Hafnium's atomic electron affinity is 0.18 eV. Europium has an atomic electron affinity of 0.12 eV. The atomic electron affinity of the iodine atom is 3.06 eV. Arsenic has an atomic electron affinity of 0.80 eV. The atomic electron affinity of the gadolinium atom is 0.21 eV. The atomic electron affinity of the sodium atom is 0.55 eV. The atomic electron affinity of zirconium is 0.43 eV. What is the atomic electron affinity of carbon? It is 1.26 eV. What is the atomic electron affinity of lithium? It is 0.62 eV. The atomic electron affinity of bromine is 3.36 eV.